First-principles data

r2SCAN and r2SCAN+rVV10 run on LiNO₂·H₂O [No. 14] finished: high-frequency dielectric constant = 2.20, ionic dielectric constant = 1.80, index of refraction (n) = 1.48, double refraction = 0.196, reflectance in the transparent region below the gap = 0.038, electronic polarizability volume = 4.68 Å³ per formula unit
r2SCAN run on La4AuN2 [Cmcm] finished: avg. Bader charge (La) = 1.39 e, avg. Bader charge (Au) = -1.91 e, avg. Bader charge (N) = -1.82 e
r2SCAN run on Hf3PdPt12 [P4/mmm] finished: D(E_F) with spin-orbit interaction = 0.63 per eV per atom
r2SCAN, for one domain at 0 K run on LiMg₂TaN₃F [No. 38] finished: magnitude of the longitudinal piezoelectric coefficient d_33 along c = 9.8 pC/N
PBEsol run on L12 Fe₃Pt [No. 221], uniaxially strained by +4.5% along [110] finished: volume = 12.5 Å³ per atom; vs lab value: unstrained Fe3Pt (Pm-3m): volume = 12.97 Å³/atom (diffraction)
r2SCAN + SOC run on pyrite-type RuS₂ [No. 205], free carriers (electrons) (remark: The undoped crystal's own electrons and holes change the coefficient by 10 μV/K or more up to 10¹⁸ per cm³ at 900 K, and the second set's often at heavier doping and lower temperature too. Those values hang on the gap, and on giving electrons and holes the same relaxation time. r2SCAN usually makes a gap too narrow. HSE06 gives these bands a gap of 1.72 eV) finished: 900 K Seebeck coefficient when doped to 1e+18 carriers per cubic centimeter = -389 uV/K, 900 K Seebeck coefficient when doped to 1e+19 carriers per cubic centimeter = -312 uV/K, 900 K Seebeck coefficient when doped to 1e+20 carriers per cubic centimeter = -139 uV/K
r2SCAN+rVV10 run on MoTeSe/WS₂ bilayer finished: interlayer adhesion energy = 17.6 meV/Å^2, vertical distance between the layers = 3.46 Å, interface dipole = 0.0149 eV
r2SCAN+U run on InW₂O₂F₆ [No. 8] finished: energy above the convex hull = 103 meV atom⁻¹, D_calc = 6.27 g/cc
r2SCAN run on TiCo6P4 [P-6m2] finished: resistivity × MFP, worst axis = 51.6 ×10⁻¹⁶ Ω m², current spin polarisation P = 97 %
r2SCAN+rVV10 with HSE06 band edges run on CaBr₂·6H₂O [No. 150], vacancy on the hydrogen sublattice, 6g (0.1, 0.42, 0.1) finished: zero-phonon line for electron capture in charge state 0 = 4.29 eV, Franck-Condon shift d_FC for capture of an electron by a center of charge 0 = 2.24 eV, average phonon energy ⟨ħω⟩ for electron trapping at a defect of charge 0 = 70 meV, classical electron capture barrier for charge state 0 = 0.47 eV, emission peak energy for radiative electron capture in charge state 0 = 2.04 eV, PL FWHM (300 K, electron capture, initial charge 0) = 1.00 eV
r2SCAN run on TiFeAs [No. 189] finished: B_0 = 154 GPa
HSE06 + SOC run on PbReO₄Cl [No. 31], positive charge carriers (holes) finished: 900 K Seebeck coefficient when doped to 1e+18 carriers per cubic centimeter = 789 uV/K, 900 K Seebeck coefficient when doped to 1e+19 carriers per cubic centimeter = 591 uV/K, 900 K Seebeck coefficient when doped to 1e+20 carriers per cubic centimeter = 393 uV/K, 900 K Seebeck coefficient when doped to 1e+21 carriers per cubic centimeter = 200 uV/K
r2SCAN+rVV10 shifted to the HSE06 gap run on Rb₂SrCd₂S₄ [No. 12] finished: computed onset–gap separation (E_onset − E_gap) = 0.15 eV, direct optical absorption onset E_onset at 10 μm⁻¹ = 4.06 eV, α_direct at λ = 589 nm = 0.00 per μm, maximum theoretical PV efficiency for a 0.5-micrometer-thick absorber (direct absorption only) = 6.0 %
r2SCAN run on Au2ZnGa2 [P-3m1] finished: spectral width of the hyperbolic regime = 0.00 eV, ⟨ε_2^inter⟩ (800–2500 nm) = 36
r2SCAN with HSE06 band edges run on beta-SbO2 [C2/c], F on O's site, site 8f at 0.19 0.45 0.68, in the growth that favours it most finished: ΔH_f (E_F = E_VBM + E_g/2) = 0.13 eV
HSE06 + SOC run on ZnP2 [Pna21], electrons finished: 600 K Seebeck coefficient when doped to 1e+18 carriers per cubic centimeter = -613 uV/K, 600 K Seebeck coefficient when doped to 1e+19 carriers per cubic centimeter = -416 uV/K, 600 K Seebeck coefficient when doped to 1e+20 carriers per cubic centimeter = -226 uV/K, 600 K Seebeck coefficient when doped to 1e+21 carriers per cubic centimeter = -78 uV/K
r2SCAN+rVV10 run on Ca2Sc2Bi2As [I4/mmm] finished: volume = 29.1 Å³ per atom
r2SCAN+rVV10 run on SbAsP₂ [No. 160] finished: resistivity × MFP, worst axis = 70.3 ×10⁻¹⁶ Ω m²
HSE06 run on MgS [No. 156] finished: computed energy band gap = 4.54 eV
r2SCAN+rVV10 with HSE06 band edges run on ordered Sn₀.₅Ge₀.₅Te [No. 160], tellurium antisite on the tin site, under the most favorable growth conditions for the defect (remark: further charges may be stable) finished: ΔH_f (E_F = E_VBM + E_g/2) = 0.17 eV
r2SCAN run on NaWSi₂ [No. 63] finished: volume = 18.1 Å³ per atom
r2SCAN run on LiSrAs [No. 62] (remark: the doped crystal may be unstable) finished: r2SCAN electron-phonon coupling constant λ at a doping of 0.1 electrons per atom = 0.40, logarithmic moment ω_log of the r2SCAN Eliashberg spectral function at a doping level of 0.1 e⁻/atom = 13.1 meV, superconducting critical temperature T_c at an electron doping of 0.1 per atom (anisotropic theory, r2SCAN) = 0.8 K, T_c at 0.1 e/atom electron doping (r2SCAN) = 0.6 K
r2SCAN run on La₁₂Co₆Sb [No. 204] finished: magnetization = 0.012 T, degree of spin polarisation at the Fermi energy = -1 %
r2SCAN+D3(BJ) run on TiSn₃NbS₁₀ [No. 156], neutral sulfur antisite on the tin site (site 1 of 3), 45-atom host supercell finished: mean density of states in a window of roughly ±0.4 eV centred on E_F = 0.224 states/eV per atom
PET-OMAD-S (machine-learned potential) run on In₂Ga₃As₃Sb₂ [No. 160] (remark: without LO-TO splitting) finished: highest phonon wavenumber at q = 0 (without LO–TO splitting) = 248 1/cm
r2SCAN+rVV10 shifted to the HSE06 gap run on C₆H₆CuN₂O₄ [No. 15] finished: RI at 589 nm (27° from the c axis) = 1.63, refractive index n_b at 589 nm = 1.76, refractive index n at 62° from [100] (λ = 589 nm) = 1.77
r2SCAN with HSE06 band edges run on KZn₄P₃ [No. 166], vacancy on the potassium sublattice, under the most favorable growth conditions for the defect finished: ΔH_f (E_F = E_VBM + E_g/2) = 0.20 eV
r2SCAN+rVV10 run on Y₂Bi₄S₉ [No. 165], T/K = 300 finished: κ_ph ∥ a = 1.5 W/m·K, lattice contribution to the b-axis thermal conductivity = 1.5 W/m·K, lattice thermal conductivity along the c axis = 1.6 W/m·K
r2SCAN run on LiRhS₄ [No. 14] finished: root-mean-square displacement of Li along one axis at 298 K = 0.117 Å, root-mean-square displacement of Rh along one axis at 298 K = 0.061 Å, root-mean-square displacement of S along one axis at 298 K = 0.075 Å
r2SCAN+rVV10 run on ordered Sn₀.₁₂₅Ge₀.₈₇₅Te [No. 160] finished: S11 + S12 at 0 K = 11.0 1/TPa, S13 at 0 K = -5.89 1/TPa, S33 at 0 K = 30.9 1/TPa
r2SCAN + SOC run on Ti(TeO₃)₂ [No. 14], positive charge carriers (holes) finished: highest power factor normalised by the relaxation time at 300 K = 18 ×10¹⁰ W/(m K² s), highest power factor normalised by the relaxation time at 600 K = 32 ×10¹⁰ W/(m K² s), highest power factor normalised by the relaxation time at 900 K = 35 ×10¹⁰ W/(m K² s)
r2SCAN+rVV10 run on Fm-3m Rh(110) on Pnma GdGaO3(100) (remark: this method failed a lab check: work of separation) finished: work of separation = 1.94 J m⁻²